First-principles data

SCAN run on Be3 Hg1 S4 (P4̄3m, no. 215) finished: V/N = 16.9 Å3/atom
r2SCAN+rVV10 run on Bi1 Sc3 Se1 Te5 (Cm, no. 8), (100) biaxial strain, ε_∥ = +2%, ε_⊥ = 0 finished: lowest optical phonon frequency at Γ (imaginary shown as negative) = 41.89 1/cm
DFT-PBEsol run on Bi1 K2 Mg2 Sb1 (P4mm, no. 99) finished: V/N = 32.1 Å3/atom
r2SCAN+rVV10 run on Mo1 Se1 Te1 (R3m, no. 160) finished: modulus of rigidity = 31.6 GPa, elastic modulus (E) = 76.7 GPa, transverse contraction ratio = 0.22, D_calc = 7.29 g/cm^3, bulk modulus B = 36.0 GPa, universal elastic anisotropy index = 2.9
r2SCAN shifted to the HSE06 gap run on Li2ZrF6 (P21/c) finished: refractive index n_a at 589 nm = 1.51, n (E ∥ b, λ = 589 nm) = 1.52, refractive index at 589 nm normal to the ab plane = 1.54
DFT-r2SCAN run on Sc2MgGa9 (P4/mmm) finished: ε_2^inter(0.5 eV) = 108, ε_2^inter(0.75 eV) = 58, ε_2^inter(1 eV) = 49, ε_2^inter(1.25 eV) = 52, ε_2^inter(1.5 eV) = 49, ε_2^inter(2 eV) = 35
r2SCAN+U and HSE06 run on Ba3 Cr1 O9 Sn2 (C2/m, no. 12) finished: band center of the strongest IR absorption = 201 1/cm, integrated intensity of the strongest infrared absorption band = 3431 km/mol, sum of IR intensities = 17158 km/mol, maximum polar-mode LO frequency ω_LO = 763 1/cm
DFT-r2SCAN run on Dy1 F7 Hf1 (P2₁, no. 4) (remark: 4f levels left out) finished: E_hull = 15 meV/atom, D_calc = 5.73 g/cm^3, formation energy with SOC = -4.254 eV/atom
DFT-r2SCAN run on Ca1 Mn1 Se2 (R3̄m, no. 166) finished: Pugh's ratio B/G = 1.78, longitudinal acoustic velocity = 4.82 km s⁻¹, transverse elastic wave velocity v_t = 2.73 km s⁻¹, average acoustic velocity = 3.04 km s⁻¹, θ_D = 318 K, minimal lattice thermal conductivity (k_min) = 0.71 W m⁻¹ K⁻¹
r2SCAN+rVV10 run on Ge2BrCl3 (C2/m) finished: effective electron mass in the b direction = 0.32 m₀, m_e* (9° from [101]) = 0.54 m₀, m_e* (13° from [101̄]) = 2.0 m₀
r2SCAN+rVV10 run on La1 Sb2 Zn2 (P3̄m1, no. 164) finished: calculated E_g (with SOC) = 0.00 eV
DFT-HSE06 run on Hg1 Mg1 Te3 Zn1 (P2, no. 3) finished: maximum phonon frequency at Γ (simulation cell) = 263.3 1/cm
DFT-HSE06 run on Ba1 Ca6 O17 P4(011̄2) slab (R3̄m, no. 166), 2 O termination above Ca, from the bulk band edges finished: surface EA = -0.16 eV
r2SCAN shifted to the HSE06 gap run on Cu12 Mo3 O36 S5 (Pm, no. 6) finished: direct-transition absorption onset at α = 1 × 10⁴ cm⁻¹ = 3.06 eV, calculated excess of the optical onset over the energy gap = 0.18 eV, direct-transition absorption onset at α = 10 × 10⁴ cm⁻¹ = 3.59 eV, absorption coefficient at 589 nm from direct transitions = 0.00 per μm, photovoltaic efficiency limit of a 0.5 μm film from direct optical transitions = 3.5 %
DFT-r2SCAN run on Sr2InSn5 (Immm) finished: DOS at E_F = 0.44 per eV per atom
DFT-r2SCAN run on Ga1 Ge1 O3 (P3̄1m, no. 162) finished: average electron effective mass = 0.30 m₀
DFT-r2SCAN run on Ag1 O8 Sc1 W2 (C2/c, no. 15) finished: average electron effective mass = 2.30 m₀
DFT-r2SCAN run on Ir2 W1 (Cmcm, no. 63) finished: density of states N(E) averaged over approximately E_F ± 0.2 eV = 0.516 states/eV per atom, direction-averaged Drude plasma frequency = 4.420 eV, bulk resistivity × MFP, directional mean = 12.42 10⁻¹⁶ Ω m²
r2SCAN with HSE06 band edges run on Sc4In2O9 (P-3c1), Cr on Sc's site, site 4d at 1/3 2/3 0.31 finished: zero-phonon energy for electron capture at a centre of charge +1 = 3.58 eV, structural relaxation energy after a defect of charge +1 captures an electron = 1.01 eV, ⟨ħω⟩ (e⁻ capture, initial q = +1) = 74 meV, Huang–Rhys factor (lower bound) for electron capture in the +1 charge state = 13.5, classical ΔE_b for nonradiative electron capture at charge +1 = 1.64 eV, vertical emission energy for radiative electron capture by the +1 state = 2.57 eV
DFT (LDA) run on Ag1 Cu1 Sn1 Te3 (P2₁/m, no. 11), neutral antisite Cu on the Te sublattice (next to 3 Ag, 2 Sn and 1 Te), 24-atom simulation cell, with respect to the elemental phases (remark: doubtful: it includes the strain energy of another functional's geometry) finished: formation energy = 1.65 eV
DFT-r2SCAN run on Ag1 Ir1 Ti4 (P4/mmm, no. 123) finished: ε_2^inter(3 eV) = 14, ε_2^inter(5 eV) = 8.7
DFT-HSE06 run on Cu1 Mg5 O6 (C2/m, no. 12), substitutional Fe on the Cu site, 1 out of 4 (remark: doubtful) finished: calculated largest energy gap near the Fermi level = 2.037 eV
DFT-r2SCAN run on F1 Nd1 Te1 (P4/nmm, no. 129) finished: modulus of rigidity = 39.9 GPa, elastic modulus (E) = 102 GPa, transverse contraction ratio = 0.28, D_calc = 7.17 g/cm^3, bulk modulus B = 74.8 GPa, universal elastic anisotropy index = 0.61
DFT-HSE06 run on Lu1 O6 Sc3 (P3m1, no. 156) finished: ΔE_f = -3.60 eV/atom
DFT-r2SCAN run on Al5 Ca1 Ni1 (P4/mmm, no. 123) finished: average QTAIM atomic volume of Ca = 12.3 Å^3, average QTAIM atomic volume of Ni = 29.2 Å^3, average QTAIM atomic volume of Al = 15.9 Å^3
r2SCAN+rVV10 with HSE06 band edges run on Ag2CdSnS4 (Pc), F on S's site, site 2a at 0.14 0.33 0.26 finished: (-1/+1) CTL above the VBM = 1.20 eV, (-1/+1) CTL below the CBM = 0.39 eV
DFT-r2SCAN run on ordered zinc-blende SiGe, interstitial S diffusion, q = 0 (remark: The program warned of excitonic_instability at the lowest form or on the highest hop, so an electronic state may not be the lowest; At the highest saddle the closed shell isn't the lowest electronic state) finished: migration energy for three-dimensional diffusion = 1.61 eV
DFT-HSE06 run on In₀.₁₄₂₉Ga₀.₁₄₂₉Zn₀.₁₄₂₉O₀.₅₇₁₄ glass, substitutional Ag on the In site, average over sites (remark: this method failed its lab check; a learned potential made the glass; only 3 of 6 sites gave a value) finished: effective on-site correlation energy U at charge 0 = 1.20 eV
GW (G₀W₀@r2SCAN) run on La1 O1 S1 (Cmce, no. 64) finished: calculated smallest valence-to-conduction band separation at the same k-point = 3.62 eV, quasiparticle renormalization factor Z at the VBM = 0.78, quasiparticle weight at the conduction band minimum = 0.80, calculated E_g (with SOC) = 3.06 eV, calculated smallest same-k valence-to-conduction gap with SOC = 3.63 eV; vs lab value: optical gap = 2.56 eV (the onset of absorption within the sulphur pairs, at an unstated temperature, by diffuse reflectance, on a powder)
PET-MAD-S 1.6 (machine-learned potential) run on Mg1 Se4 Te1 Zn4 (Imm2, no. 44) finished: compression modulus = 55 GPa
DFT-r2SCAN run on LaPr3PdCu3 (Pmm2) finished: D_calc = 7.24 g/cm^3, ΔE vs. competing phases = 18 meV/atom, DOS at E_F = 0.80 per eV per atom
DFT-r2SCAN run on Ac1 O4 Rb2 Y1 (P2/m, no. 10) finished: V_zz at the Y nucleus = 8.82 ×10²¹ V/m², EFG asymmetry (Y) = 0.14, V_zz at the Ac nucleus = 55.0 ×10²¹ V/m², EFG asymmetry (Ac) = 0.67